Computed values

With DD-RSH-CAM, we obtain for substitutional N on the O site in L-SbOF (space group Pnma, orthorhombic) a (+3/+1) CTL above the VBM of 0.91 eV, a (+3/+1) CTL below the CBM of 4.31 eV, a (+1/0) CTL above the VBM of 1.27 eV, a (+1/0) CTL below the CBM of 3.95 eV, a (0/-1) CTL above the VBM of 1.58 eV and a (0/-1) CTL below the CBM of 3.65 eV.

With r2SCAN with HSE06 band edges, we obtain for substitutional Li on the Ca site in Ca₃AlP₃ (space group Pnma, orthorhombic) (Wyck. 4c, x/a = 0.27, y/b = 0.25, z/c = 0.29) a full width at half maximum of the emission band at 300 K for electron capture at charge 0 of 0.31 eV.

With r²SCAN, we obtain for HfNiIr (space group Cmcm) a reflectance at 450 nm of 51 %, a reflectance at 550 nm of 55 %, a reflectance at 633 nm of 55 % and a reflectance at 650 nm of 55 %.

With r²SCAN, we obtain for Mn₄Ga₂CN (space group P-3m1, trigonal) a number of 3d electrons per manganese atom in filled states of 5.5, a centre of gravity of the occupied Mn 3d states with respect to the Fermi energy of -3.09 eV, a number of 4s electrons per gallium atom in filled states of 1.2, a centre of gravity of the occupied Ga 4s states with respect to the Fermi energy of -6.85 eV, a number of 4p electrons per gallium atom in filled states of 2.3 and a centre of gravity of the occupied Ga 4p states with respect to the Fermi energy of -3.74 eV.

With r2SCAN+rVV10, we obtain for K₃NdSm₂Se₆ (space group C2/m, monoclinic) (remark: 4f levels left out) a computed E_gap of 2.16 eV.

With r²SCAN, we obtain for cooperite (PtS) (temperature: 300) a lattice thermal conductivity along [001] at 300 K obtained by solving the BTE with r2SCAN force constants of 73.17 W m⁻¹ K⁻¹ and a r2SCAN isotope effect P = (κ_pure − κ_nat)/κ_nat on the lattice thermal conductivity at 300 K of 5.0 %.

With r2SCAN+U, we obtain for BaCu₃O₄ (space group Cmmm, orthorhombic) a shear modulus μ of 41 GPa and an elastic modulus (E) of 107 GPa.

With r2SCAN and r2SCAN+rVV10, we obtain for Hg₃H₂As₂O₈ (space group C2/c, monoclinic) a high-frequency dielectric constant ε∞ of 4.25, an ionic dielectric constant ε_ion of 6.06, an optical refractive index of 2.06, a birefringence magnitude of 0.373, a reflectivity below the band gap of 0.120 and an electronic polarizability αe of 24.7 Å³ per formula unit.

Calculations on TaZnAl (space group Imma, orthorhombic) with r²SCAN (remark: metallic, and in good metals electrons carry most of the heat) yield a B/G ratio of 1.32, a compressional wave velocity of 5.78 km/s, a speed of sound (transverse waves) of 3.55 km/s, a Debye-averaged speed of sound of 3.92 km/s, a Debye temperature of 474 K and a minimal lattice thermal conductivity (k_min) of 1.2 W m⁻¹ K⁻¹.

With r2SCAN with HSE06 band edges, we obtain for S on In's site in In2GeS4 (space group Pnma) (site 4c at 0.07 0.25 0.1) (remark: further charges may be stable) a (+1/-1) CTL above the VBM of 0.53 eV and a (+1/-1) CTL below the CBM of 0.77 eV.

With r²SCAN, we obtain for beta-Li₃PO₄ (for T = 600 K) a frequency at 50% cumulative lattice thermal conductivity of 99 cm-1 and a frequency at 90% cumulative lattice thermal conductivity of 200 cm-1.

Calculations on V₂Ti₃Si₄ (space group P2₁/c, monoclinic) (under biaxial strain of +1.5% in the (001) plane, other dimensions fixed) with r²SCAN yield a computed E_gap of 0.00 eV.

Calculations on Na2MnGeF6 (space group R3) with r2SCAN+U yield an average Na Bader charge of 0.90 e, an average Mn Bader charge of 1.64 e, an average Ge Bader charge of 1.55 e and an average F Bader charge of -0.83 e.

Calculations on SiGe₃O₈ (space group P-4, tetragonal) (ε_biax = -2.4% in the (001) plane) with HSE yield a lowest ω_opt(Γ) (< 0 if imaginary) of 44.95 cm-1.

Calculations on Ti₄GaSnC₂ (space group P-6m2, hexagonal) with r²SCAN yield a cell volume per atom of 14.2 A^3/atom.

Calculations on an isolated sheet of V₃Te₂ (space group I4/mmm, tetragonal) (1-layer) with r2SCAN+D3(BJ) yield a mean distance to the closest neighbouring atom of 2.660 Å, a z_max − z_min of the atomic positions of 5.588 Å and a lattice parameter a of 3.274 Å.

Calculations on Pd₄Au (space group Immm, orthorhombic) with r²SCAN yield an ε2^inter(0.5 eV) of 104, an ε2^inter(0.75 eV) of 55, an ε2^inter(1 eV) of 40, an ε2^inter(1.25 eV) of 32, an ε2^inter(1.5 eV) of 26 and an ε2^inter(2 eV) of 17.

With r2SCAN+rVV10, we obtain for Y3In3USe8 (space group R-3m) a formation energy per atom of -1.49 eV/atom.

Calculations on Ca₂ZrWO₆ (space group P2₁/c, monoclinic) with r2SCAN+U yield a paramagnetic Curie temperature θp of -39 K.

Calculations on C₆H₄N₂O₁₀Zn (space group C2/c, monoclinic) with r2SCAN+rVV10 yield an energy offset between the first and second valence bands of 0.00 eV.

With r2SCAN+rVV10 with HSE06 band edges, we obtain for substitutional K on the Ba site in Ba₂YAlSe₅ (space group P-1, triclinic) (Wyckoff 2i, at 0.13 0.48 0.29 in direct coordinates) (remark: further charges may be stable) a ZPL position for electron capture by a center of charge 0 of 2.11 eV, a Franck–Condon shift for electron capture at charge 0 of 0.61 eV, an avg. phonon energy (e⁻ capture at q = 0) of 23 meV, a Huang–Rhys factor (lower bound) for electron capture in the 0 charge state of 26.3, a classical activation energy for non-radiative electron capture by a centre of charge 0 of 0.94 eV and a vertical emission energy for radiative electron capture by the 0 state of 1.51 eV.

Calculations on GdNpPO (space group Pmc2₁, orthorhombic) with r²SCAN yield an E above hull of 277 meV atom⁻¹, a cohesive energy of 5.72 eV/atom, a ρ of 7.80 g/cm^3 and a formation energy E_f calculated with spin–orbit coupling (SOC) of -2.027 eV/atom.

Calculations on Ca₂Au₁₀AlGa (space group P-4m2, tetragonal) with r²SCAN yield a density of electronic states g(E) within roughly 0.4 eV on either side of the Fermi level of 0.322 states/eV per atom.

With r2SCAN+rVV10 with HSE06 band edges, we obtain for interstitial S in LiTlS (space group P4/nmm, tetragonal) (remark: further charges may be stable) a zero-phonon transition energy for hole capture by the q = -2 defect of 1.23 eV, an E_rel (h⁺ capture at q = -2) of 0.43 eV, a mean phonon energy ħω for hole capture at q = -2 of 32 meV, a crossing-point barrier for nonradiative multiphonon hole capture by the center in charge state -2 of 0.36 eV, a PL band maximum ħω_max for radiative capture of a VBM hole in charge state -2 of 0.79 eV and an emission FWHM at 300 K for hole capture in charge state -2 of 0.37 eV.

With r²SCAN, we obtain for Ba₂TiSnO₆ (space group Fm-3m, cubic) a computed E_gap of 3.41 eV.

With r²SCAN, we obtain for Ag2In4Se7 (space group C2) a net magnetic moment μ of 0.00 Bohr magnetons per atom.

With r2SCAN+rVV10, we obtain for glassy Ge₀.₁₁As₀.₃Te₀.₄₃S₀.₁₆ (remark: a learned potential made the glass; its conductivities tend to be high) an amorphous limit of thermal conductivity (Cahill–Pohl) at 300 K of 0.26 W m⁻¹ K⁻¹, a high-temperature limit of the Cahill-Pohl minimum thermal conductivity of 0.27 W m⁻¹ K⁻¹, a longitudinal acoustic (LA) sound velocity vLA of 2.29 km/s and a transverse sound velocity of 1.23 km/s.

Calculations on Li₂EuGe (space group Pmmn, orthorhombic) with r²SCAN yield a Eu local moment of 6.84 μB and a Ge local moment of -0.09 μB.

With r²SCAN, we obtain for Ca8InSn2 (space group C2/m) a net μ_spin (SOC) of 1.65 μB per formula unit.

Calculations on C4H14N2O11S2U (space group C2/c) with r2SCAN+rVV10 yield a B/G ratio of 2.71, a compressional wave velocity of 4.29 km/s, a speed of sound (transverse waves) of 2.13 km/s, a Debye-averaged speed of sound of 2.39 km/s, a Debye temperature of 340 K and a minimal lattice thermal conductivity (k_min) of 1.1 W m⁻¹ K⁻¹.

Calculations on Li6Pt2O7 (space group P-1) with r2SCAN + spin-orbit coupling yield a spin-orbit-induced spin splitting in the valence band of 0.00 meV, a linear-in-k valence-band spin-splitting parameter of 0.00 eV Å, a SOC-induced conduction-band spin splitting of 0.00 meV and a spin-splitting coefficient αCB of 0.00 eV Å.

In experiments on unstrained HfPtSi (Pnma), the volume is 15.91 Å³/atom (diffraction). Calculations on HfPtSi (space group F-43m, cubic) (uniaxial strain ∥ [001]: -2%) with PET-MAD-S 1.6 (machine-learned potential) yield a cell volume per atom of 18.5 A^3/atom.